PET-MAD-S 1.6 (machine-learned potential) predicts that CdSnPAs (I212121, #24) has a lowest ω_opt(Γ) (< 0 if imaginary) of 53.04 cm-1, an isotropic average of the lattice thermal conductivity tensor at 300 K of 12.64 W/m·K and an isotopically pure lattice thermal conductivity κ_pure at 300 K, averaged over x, y and z of 12.96 W/m·K.
PBEsol gives ScIn2YN4 (R3m) a lowest ω_opt(Γ) (< 0 if imaginary) of 88.72 cm-1, an average ε∞ of 9.918 and a long-wavelength index of refraction (isotropic average) of 3.149.
PBEsol predicts that the Ta-Ir-Cd compound Ta4IrCd3 (Pmmm, #47) has a lowest ω_opt(Γ) (< 0 if imaginary) of 68.10 cm-1.
PET-OMat-S (machine-learned potential) predicts that Ti2Fe2RhCuAl2 (P-4m2, #115) has a lowest ω_opt(Γ) (< 0 if imaginary) of 129.4 cm-1.
optPBE-vdW gives orthorhombic SiS2 (+3% [100] uniaxial strain) a lowest ω_opt(Γ) (< 0 if imaginary) of 70.73 cm-1.
PBEsol gives Ca2AuO2Br (R-3m, #166) (-3% isotropic strain within the (0001) plane) a lowest ω_opt(Γ) (< 0 if imaginary) of 71.82 cm-1, an average ε∞ of 4.606, a long-wavelength index of refraction (isotropic average) of 2.146 and a birefringence Δn (ne − no) of -0.091.
PBEsol gives YNiZnSi2 (yttrium nickel zinc silicide) (I-4m2, #119) a lowest ω_opt(Γ) (< 0 if imaginary) of 118.5 cm-1.
PBEsol predicts that Mg2STe (P3m1) (-2% uniaxial strain along [0001]) has a lowest ω_opt(Γ) (< 0 if imaginary) of 27.82 cm-1.
LDA predicts that BaSn2N2 (barium tin nitride) (R-3m, #166) has a lowest ω_opt(Γ) (< 0 if imaginary) of 72.85 cm-1.
r2SCAN gives Ca10CuAg (I4/mmm) a lowest ω_opt(Γ) (< 0 if imaginary) of 51.36 cm-1.
PBEsol gives ordered Cd0.5Zn0.5Te (Pmc21, #26) (+3% [100]/[001] shear strain) a lowest ω_opt(Γ) (< 0 if imaginary) of 29.55 cm-1.
PBEsol gives WTi3C4 (tungsten titanium carbide) (Amm2, #38) a lowest ω_opt(Γ) (< 0 if imaginary) of 119.3 cm-1.
PET-OMat-S (machine-learned potential) gives VPt (P4/mmm) (-1% uniaxial strain along [001]) a lowest ω_opt(Γ) (< 0 if imaginary) of 169.1 cm-1.
CHGNet 0.3.0 (machine-learned potential) gives ordered Hg0.25Mg0.75Te (Amm2, #38) a lowest ω_opt(Γ) (< 0 if imaginary) of 18.73 cm-1.
HSE06 predicts that the Ta-Rh-Cu compound TaRh2Cu (Pmmm, #47) has a lowest ω_opt(Γ) (< 0 if imaginary) of 114.2 cm-1.
r2SCAN gives ScN (R3m) a lowest ω_opt(Γ) (< 0 if imaginary) of 88.42 cm-1, an average ε∞ of 6.062, a long-wavelength index of refraction (isotropic average) of 2.462 and a birefringence Δn (ne − no) of 0.046. When ScN (Fm-3m) is measured, the electronic permittivity is 8.3 (film, spectroscopic ellipsometry) and the refractive index is 2.46.